Calculated properties

Within CHGNet 0.3.0 (machine-learned potential), CrAu4 (C2/m) is found to have a cell volume per atom of 17.5 Å^3/atom. triclinic ReHf15O32 (#1) was studied in DFT (r2SCAN), where its modulus of elasticity in shear equals 101 GPa and its tensile modulus equals 262 GPa. Within PET-MAD-S 1.6 (machine-learned potential), hexagonal Mo3Ti3Ge2Si (#189) is found to have a lowest zone-center optical phonon frequency (negative if imaginary) of 122.7 cm^-1. P at the Si position in triclinic Ag10Si3S11 (#2) (site 2i at 0.48 0.21 0.46, in the growth that favours it most) was studied in r2SCAN with HSE06 band edges (remark: further charges may be stable), where its E_f(q = +1, E_F = E_VBM) equals -0.45 eV and its E_f(q = -1, E_F = E_VBM) equals 2.27 eV. CdI2-type SiS2 (#164) (+0.5% uniaxial strain along [11-20]) was studied in HSE06+D3, where its lowest zone-center optical phonon frequency (negative if imaginary) equals 241.2 cm^-1. orthorhombic Ti3Sb (#59) was studied in DFT (r2SCAN), where its EFG tensor eigenvalue V_zz for Sb equals 3.37 ×10²¹ V/m², its antimony electric field gradient (EFG) asymmetry parameter equals 0.16, its absolute value of eQV_zz/h at the antimony nucleus equals 44.3 MHz and its highest-frequency Sb NQR line equals 13.2 MHz. Within DFT (r2SCAN), Mn3Co (Immm) is found to have a net magnetic moment μ of 0.00 Bohr magnetons per atom. Within r2SCAN+rVV10, TiO2 (101) [I41/amd] on a PbSe (110) substrate is found to have a work of separation per unit area of 0.400 J/m², a shortest interatomic distance across the interface of 2.53 angstrom and an interfacial dipole energy of 0.529 eV. Within hybrid DFT (HSE06), S on C's site next to vanadium (V, which isn't a vacancy) on Si's site in 4H-SiC (P63mc) (remark: shallow levels aren't counted) is found to have an upper limit of the stable charge-state range of 3 e and a minimum stable defect charge q of 0 e. Sr8AsP3Cl4 (R-3m) was studied in r2SCAN+rVV10 shifted to the HSE06 gap, where its calculated absorption threshold measured from the band-gap energy equals 0.17 eV, its photon energy at which the direct absorption coefficient reaches 10 μm⁻¹ equals 2.58 eV, its absorption coefficient at 589 nm from direct transitions equals 0.13 per μm and its maximum theoretical PV efficiency for a 0.5-micrometer-thick absorber (direct absorption only) equals 17.1 %. rhombohedral Rh3PdK3O8 (#166) was studied in r2SCAN shifted to the HSE06 gap, where its calculated absorption threshold measured from the band-gap energy equals 0.05 eV, its photon energy at which the direct absorption coefficient reaches 10 μm⁻¹ equals 2.21 eV, its absorption coefficient at 589 nm from direct transitions equals 3.2 per μm and its maximum theoretical PV efficiency for a 0.5-micrometer-thick absorber (direct absorption only) equals 21.3 %. hexagonal PdO2 (#186) (+0.5% biaxial strain in the (0001) plane) was studied in r2SCAN+rVV10, where its calculated bandgap energy equals 1.20 eV. Within DFT (r2SCAN), trigonal ZnMgCaF6 (#163) (at 300 K) is found to have a κ_ph of 5.4 W/m·K, an isotopically pure lattice thermal conductivity of 5.4 W/m·K, a lattice thermal conductivity including grain-boundary scattering (100 nm grains) of 4.1 W/m·K, a lattice thermal diffusivity of 2.0 mm²/s, a constant-volume heat capacity of 2.77 MJ/(m³ K) and an anharmonic linewidth/frequency (heat-capacity-weighted, %) of 2.3. triclinic CdRbAsBr3Cl3 (#1) was studied in rev-vdW-DF2 (remark: doubtful: it includes the strain energy of another functional's geometry), where its ΔE_f equals -1.16 eV atom⁻¹. Sc6CuGa5 (Cmmm) was studied in DFT (r2SCAN) (remark: metallic, and in good metals electrons carry most of the heat), where its Pugh's ratio B/G equals 2.02, its longitudinal sound velocity equals 5.29 km/s, its shear-wave speed c_s equals 2.89 km/s, its v_m equals 3.22 km/s, its Debye temperature (Θ_D) equals 363 K and its minimum lattice contribution to the thermal conductivity equals 0.88 W/m·K. Within DFT (r2SCAN), tetragonal CrSiSe2F (#123) is found to have a B_0 of 77 GPa. monoclinic C11H19NO5 (#4) was studied in r2SCAN+rVV10, where its convex hull distance ΔE_hull equals 145 meV atom⁻¹, its E_coh equals 4.51 eV atom⁻¹ and its crystal density equals 1.38 g/cm^3. Within hybrid DFT (HSE06), Li2ReF6 (P42/mnm) is found to have a calculated smallest direct gap of 4.03 eV. Within HSE03, monoclinic FeZrScGe2 (#12) is found to have a calculated bandgap energy of 0.00 eV. Within DFT (r2SCAN), Yb2AmNbO6 (Pc) is found to have a magnetic moment at the Am site of 5.90 μB and a magnetic moment at the Nb site of 0.11 μB. tetragonal Al8CuZr2 (#123) was studied in DFT (r2SCAN), where its avg. Bader charge (Zr) equals 0.85 e, its avg. Bader charge (Cu) equals -2.89 e and its avg. Bader charge (Al) equals 0.15 e. tetragonal AgPN2 (#122) was studied in DFT (r2SCAN), where its lowest zone-center optical phonon frequency (negative if imaginary) equals 97.24 cm^-1, its ε_∞ (isotropic average) equals 5.516, its isotropically averaged refractive index n(λ → ∞) equals 2.349 and its double refraction (n_e − n_o) equals -0.056. Within DFT (r2SCAN), ilmenite-type MgGeO3 (#148) is found to have a ΔE_f of -2.34 eV atom⁻¹. Experiment gives MgGeO3 (phase not stated) a formation enthalpy of -1208.3 kJ/mol (298 K). Within DFT (r2SCAN), monoclinic TcTl2Cl2F4 (#12) is found to have a Curie-Weiss temperature θ_CW of -9.4 K. tetragonal AuZr (#123) was studied in DFT (r2SCAN), where its DOS at the Fermi level equals 0.85 per eV per atom. C on As's site in CdGa4As4Se (R3m) (site 3a at 0 0 0.85, in the growth that favours it most) was studied in r2SCAN with HSE06 band edges, where its E_f(q = 0, E_F = E_VBM) equals 2.31 eV and its E_f(q = -1, E_F = E_VBM) equals 2.35 eV. Within DFT-LDA, Mg3HgS3Te (Pmm2) is found to have a ΔE_f of -1.10 eV atom⁻¹. Within r2SCAN+U, monoclinic VNa2OF4 (#15) (at 300 K) is found to have a phonon thermal conductivity along the a axis of 1.4 W/m·K, a κ_lat (b axis) of 1.0 W/m·K and a lattice thermal conductivity along the c axis of 1.4 W/m·K. cubic Ru4LaP12 (#204) was studied in PBEsol, Reuss's bound at 300 K, on the crystal relaxed again in that, where its B_0 equals 173 GPa. In the lab, Ru4LaP12 (Im-3) shows a bulk modulus of 172 GPa (powder, high-pressure synchrotron XRD). MgZnSSe (Pmm2) was studied in hybrid DFT (HSE06), where its calculated direct band gap equals 3.181 eV. Within DFT (PBEsol), trigonal LuYCs2S4 (#164) (remark: without LO-TO splitting) is found to have an ω_max(Γ) of 299 cm^-1. tetragonal SnPt2MgSr (#119) was studied in DFT (r2SCAN), where its energy width ΔE of the hyperbolic window equals 0.00 eV and its mean interband ε″ (800–2500 nm) equals 29.